First-principles data

rhombohedral BrClK₂ (space group R-3m, No. 166) was studied in r2SCAN+rVV10, where its atomic volume equals 32.6 Å³ per atom.
The Mg 2p3/2 photoelectron line of AlB2-type magnesium diboride was studied in DFT-HSE06, where its electron binding energy with the Fermi level taken as zero equals 49.17 eV.
Within DFT-r2SCAN, a (001) slab of orthorhombic CNb₃Si (space group Cmcm, No. 63) (terminated by Nb over C and, on the other side, terminated by NbSi over Nb) is found to have a surface energy averaged over both terminations of 2.60 J m⁻² and a mean surface stress (fxx + fyy)/2 (tension positive) of 2.8 N/m.
Within PBE0, the Mg_{Hf}–Si_{Hf} complex in ferroelectric orthorhombic hafnium oxide (remark: some electrons of Mg_Hf–Si_Hf(-4) may be the host's own; Mg_Hf–Si_Hf(-4) may not be converged) is found to have a charge-state transition level (−3/−4) referenced to the VBM of 5.90 eV.
Within r2SCAN+rVV10, Fm-3m MgO(100) on Fd-3m C(111) is found to have a W_sep of 0.843 J m⁻², a smallest cross-interface atomic separation of 1.48 Å and an interface dipole of -2.08 eV.
Within r2SCAN+rVV10, amorphous TeO₂–WO₃ (80 mol% TeO₂, 20 mol% WO₃) (remark: a learned potential made the glass) is found to have a mass per unit volume of 5.90 g/cm3.
Within r2SCAN with HSE06 band edges, interstitial Mn in β-Si3N4 (space group P63/m) is found to have an unpaired-spin count for q = +2 of 5, an unpaired-spin count for q = +1 of 4, an unpaired-spin count for q = 0 of 3 and an unpaired-spin count for q = -3 of 2.
tetragonal Na₄NpS₅ (space group I4/m, No. 87) was studied in DFT-r2SCAN, where its avg. Bader vol. (Na) equals 9.1 Å^3, its avg. Bader vol. (Np) equals 17.7 Å^3 and its avg. Bader vol. (S) equals 33.5 Å^3.
Within r2SCAN+U, Ba3CrU2O9 (space group Cm) is found to have a U 5f orbital occupancy per atom of 2.7, an occupied U 5f band centre relative to the VBM of -2.44 eV, an O 2p orbital occupancy per atom of 4.9 and an occupied O 2p band centre relative to the VBM of -4.53 eV.
orthorhombic AlAsIn₃P₃ (space group Amm2, No. 38) (+2.4% (010) biaxial strain, out-of-plane dimension fixed) was studied in SCAN+rVV10, where its elastic strain energy equals 13.04 meV per atom and its half-trace of the in-plane stress tensor (compression negative) equals 3.820 GPa.
tetragonal Hf₃Rh₄Zn (space group P4/mmm, No. 123) was studied in DFT-r2SCAN, where its average net Bader charge per Hf atom equals 1.67 e, its average net Bader charge per Rh atom equals -1.31 e and its average net Bader charge per Zn atom equals 0.25 e.
orthorhombic LaScSe₃ (space group Pnma, No. 62) was studied in r2SCAN+rVV10, where its electron effective mass along b equals 0.42 mₑ, its electron effective mass me* along the a direction equals 0.56 mₑ and its electron effective mass me* along the c direction equals 0.72 mₑ.
Within r2SCAN+rVV10, the tetragonal WSi₂(110)/trigonal La₂O₃(0001) interface is found to have a smallest cross-interface atomic separation of 2.03 Å and an interface dipole of 1.26 eV.
Within r2SCAN shifted to the HSE06 gap, PbTh(PO4)2 (space group P-1) is found to have a direct-transition absorption onset at α = 1 × 10⁴ cm⁻¹ of 6.23 eV, a calculated absorption onset energy minus bandgap of 0.15 eV, a direct-transition absorption onset at α = 10 × 10⁴ cm⁻¹ of 6.49 eV, an α_dir(589 nm) of 0.00 per μm and an ideal solar cell efficiency for a 0.5 μm thick absorber with direct absorption only of 0.0 %.
NaCl-type tin telluride was studied in revPBE, where its atomic volume equals 33.8 Å³ per atom. Experimentally, it has a volume of 31.45 Å³/atom (diffraction).
orthorhombic BaF₄V (space group Cmcm, No. 63) was studied in r2SCAN+U, where its mean local plus induced spin moment per V atom equals 3 Bohr magnetons.
Within r2SCAN+rVV10, orthorhombic Hg₄Se₃Te (space group Pmn2₁, No. 31) is found to have a principal EFG component Vzz at the Te site of 2.02 ×10²¹ V/m² and an EFG asymmetry parameter η at the Te site of 0.36.
rhombohedral Al₂O₆SrTi (space group R-3, No. 148) was studied in DFT-r2SCAN (remark: doubtful), where its effective mass of electrons equals 2.67 mₑ.
Within r2SCAN+rVV10, amorphous Si65Mg35 oxide (remark: a learned potential made the glass) is found to have a density (d) of 2.579 g/cm3, an E of 82.008 GPa, an average cation coordination number of 4.220, an avg. bond length of 1.775 Å and a formation energy relative to the pure elements of -2.960 eV/atom.
Within r2SCAN+U+rVV10, rhombohedral Cl₆NaTl₃V (space group R-3m, No. 166) is found to have an occupied Cl 3p band centre relative to the VBM of -3.25 eV.
F-43m BeTe(110) on I-42d MgSiAs2(110) was studied in r2SCAN+rVV10 with dielectric-dependent hybrid r2SCAN band edges (remark: this method missed its lab check), where its VBM of BeTe relative to MgSiAs₂ equals 0.19 eV and its CBM of BeTe relative to MgSiAs₂ equals 0.94 eV.
Within GFN1-xTB (tight binding), orthorhombic GeSi₃ (space group Pmmn, No. 59) (under biaxial strain of +3% in the (001) plane) is found to have an atomic volume of 23.3 Å³ per atom.
Within DFT-r2SCAN, Mo2RhCo (space group Pmmm) is found to have a lowest optical phonon frequency at Γ (imaginary shown as negative) of 126.9 cm-1.
N on Te's site in trigonal Te (space group P3121) (in the growth that favours it most) was studied in r2SCAN+rVV10 with HSE06 band edges, where its charge-state +1 formation energy (EF at the VB maximum) equals 3.98 eV, its charge-state 0 formation energy (EF at the VB maximum) equals 3.85 eV and its charge-state -1 formation energy (EF at the VB maximum) equals 3.85 eV.